First-principles data

| formula | space group | case | method | result | measured |
|---|---|---|---|---|---|
| cubic BaSe(100) deposited on cubic ZrO2(110) | - | - | r2SCAN+rVV10 with HSE06 band edges | valence band lineup (BaSe measured from ZrO2) 1.97 eV; conduction band lineup (BaSe measured from ZrO2) -0.362 eV | - |
| C10H15N3O4 | Pc | - | r2SCAN+rVV10 | bulk-to-shear modulus ratio 2.91; longitudinal elastic wave velocity (vl) 3.88 km s⁻¹; vt 1.89 km s⁻¹; mean sound speed 2.12 km s⁻¹; θD 307 K; theoretical minimum κL 1.0 W/m·K | - |
| AsPaTe | I4/mmm, #139 | - | r2SCAN+rVV10 | calculated bandgap 0.00 eV | - |
| Cu2Ni4Y3 | C2/m, #12 | - | r2SCAN meta-GGA | unscreened free-carrier plasma energy ħω_p 3.19 eV; lowest unscreened intraband plasma energy over electric-field directions 2.38 eV; lowest plasmon frequency 12.77 eV; −ε1/ε2 at 633 nm 0.20; total solar absorptance of an opaque surface 39 %; visible transmittance T_vis at a film thickness of 10 nm 25 % | - |
| Cu2KMg2O12V3 | C2/c, #15 | - | r2SCAN+U | highest magnetic moment on any atom 0.74 Bohr magnetons; saturation magnetisation μ_0M_s 0.00 T; energy by which FM order is favored over the best competing order -6 meV per magnetic atom | - |
| Ba2Sr6Ca | C2/m | - | r2SCAN meta-GGA | per-atom electron population of the occupied Ba(5p) states 6.0; occupied Ba 5p band center relative to the Fermi level -14.62 eV | - |
| Sr2CoN2O8 | C2/m | at 4 GPa | LDA+U | largest local magnetic moment (spin contribution) 2.546 Bohr magnetons | - |
| RbPb2PuBr8 | P2/m | - | r2SCAN+rVV10 shifted to the HSE06 gap | absorption threshold for vertical transitions at α = 1 μm⁻¹ 3.90 eV; calculated onset energy in excess of the band gap Eg 0.61 eV; absorption threshold for vertical transitions at α = 10 μm⁻¹ 5.39 eV; optical absorption coefficient for vertical transitions at a wavelength of 589 nm 0.00 per μm; ideal solar conversion efficiency of a 0.5 micron thick PV cell without phonon-assisted absorption 0.2 % | - |
| Fe3Ga4Sc2 | Fmmm, #69 | - | r2SCAN meta-GGA | atomic volume 15.4 Å³/atom | - |
| Au2K2S4Sn | P-1, #2 | - | PBE+D3 | atomic volume 26.5 Å³/atom | volume 26.85 Å³/atom (diffraction) |
| LaNi2Ga2 | Fddd | - | r2SCAN meta-GGA | per-atom electron population of the occupied Ga(4s) states 1.2; occupied Ga 4s band center relative to the Fermi level -6.77 eV; per-atom electron population of the occupied Ga(4p) states 2.3; occupied Ga 4p band center relative to the Fermi level -2.78 eV | - |
| BaCu2Ge | Pmmn, #59 | - | r2SCAN meta-GGA | mean atoms-in-molecules (AIM) basin volume for Ba 28.8 Å³; mean atoms-in-molecules (AIM) basin volume for Cu 16.7 Å³; mean atoms-in-molecules (AIM) basin volume for Ge 24.9 Å³ | - |
| Ba2BiEuO6 | P-1, #2 | - | r2SCAN meta-GGA | principal EFG component Vzz at the Ba site 4.77 ×10²¹ V/m²; (Vxx − Vyy)/Vzz at the Ba site 0.17; Ba quadrupolar coupling magnitude 27.2 MHz; maximum barium nuclear quadrupole resonance (NQR) frequency 13.7 MHz; principal EFG component Vzz at the Bi site 0.71 ×10²¹ V/m²; (Vxx − Vyy)/Vzz at the Bi site 0.41 | - |
| Bi2Ra2Sr | Cmc21, #36 | - | r2SCAN+rVV10 | E_hull 16 meV/atom; energy of cohesion 3.13 eV/atom; density 6.58 g/cc; spin-orbit-corrected formation energy per atom -1.042 eV/atom | - |
| Au8NbTi | P4/m, #83 | - | HSE06 hybrid DFT | calculated bandgap 0.00 eV | - |
| Rb2LiGdBr6 | Fm-3m | - | r2SCAN+rVV10 | Li–Br nearest-neighbor distance 2.67 angstrom; Gd–Br nearest-neighbor distance 2.79 angstrom; Rb–Br nearest-neighbor distance 3.86 angstrom | - |
| LiRhCu6 | P-6m2 | - | r2SCAN meta-GGA | volume-normalized absorption cross section of a small nanosphere in water (400–700 nm) 16 μm²/μm³; volume-normalized absorption cross section of a small nanosphere in water (700–1350 nm) 4.6 μm²/μm³ | - |
| CaRhIr2Al4 | R-3m | - | r2SCAN meta-GGA | Bader partial charge averaged over Ca sites 1.39 e; Bader partial charge averaged over Rh sites -1.91 e; Bader partial charge averaged over Ir sites -3.44 e; Bader partial charge averaged over Al sites 1.85 e | - |
| Rb2CmF6 | P-62m, #189 | - | r2SCAN meta-GGA | principal EFG component Vzz at the Rb site 6.04 ×10²¹ V/m²; (Vxx − Vyy)/Vzz at the Rb site 0.38; Rb quadrupolar coupling magnitude 19.5 MHz; maximum rubidium nuclear quadrupole resonance (NQR) frequency 9.98 MHz | - |
| LiTiO2 | Imma | - | r2SCAN meta-GGA | net magnetization 0.00 μB per atom | - |
| Au2Cu3Si | Cm, #8 | - | r2SCAN meta-GGA | Bader partial charge averaged over Cu sites 0.19 e; Bader partial charge averaged over Au sites -0.57 e; Bader partial charge averaged over Si sites 0.56 e | - |
| KSi2P3 | C2/c | interstitial P, in the growth that favours it most | r2SCAN with HSE06 band edges | defect formation enthalpy with the Fermi energy at midgap 1.41 eV | - |
| Ga4O7Sr | C2/c, #15 | at 600 K | r2SCAN meta-GGA | median heat-carrier MFP 15 nm; v_median of heat-carrying phonons 2.6 km s⁻¹; median τ of heat-carrying phonons 4.7 ps | - |
| CaF6NaTl | P42nm, #102 | - | r2SCAN meta-GGA | electron effective mass 0.89 m0 | - |